Simulation summary

With r2SCAN, we obtain for lithium aluminum hydride (Cmmm) a volume of 9 Å³/atom. Experimentally, LiAlH4 (P21/c) has a volume of 11.47 Å³/atom (diffraction).
Calculations on Al<sub>3</sub>NP<sub>2</sub> (P3m1) (-1.6% isotropic strain within the (11-20) plane) with HSE06 yield a calculated smallest direct gap of 0.945 eV.
Calculations on WC-type niobium nitride (P-6m2) with PBEsol+SOC yield a density of states within about 0.2 eV of the Fermi level of 0.125 states/eV per atom.
Calculations on BiCs<sub>2</sub>H (Pnma) with r2SCAN yield a calculated Kane energy of the transition across the least direct gap of 0.00 eV and a calculated height of the onset of absorption above the band gap of 0.21 eV.
Calculations on Co<sub>2</sub>F<sub>12</sub>K<sub>5</sub> (P1) with r2SCAN+U yield an energy of formation of -2.6 eV/atom.
Calculations on HfRu2N3 (P-3m1) with PBEsol yield a density of states within about 0.2 eV of the Fermi level of 0.608 states/eV per atom.
Calculations on Bi2ScO4I (P4/mmm) with r2SCAN yield a Fröhlich coupling α of the electrons of 1.14, a binding of the electrons' large polaron of 51.2 meV, a Fröhlich coupling α of the holes of 2.42, a binding of the holes' large polaron of 107.6 meV, a mean energy of the longitudinal polar phonons of 45 meV and an electronic permittivity behind the polarons of 6.28.
Calculations on CdGa<sub>2</sub>Sb<sub>4</sub>Si (I-42m) with r2SCAN+rVV10 yield an energy of formation of -0.1 eV/atom.